First-principles data

With GGA-PBEsol, we obtain for ordered BaSe0.25S0.5Te0.25 (Pmmm) (uniaxial [001] strain of +1.5%) an atomic volume of 35.5 A^3/atom. With r²SCAN+U, we obtain for Fe2O3 (Pmma) an atomic volume of 11.1 A^3/atom. Experiment gives Fe2O3 (R-3c) a volume of 10.06 Å³/atom (diffraction).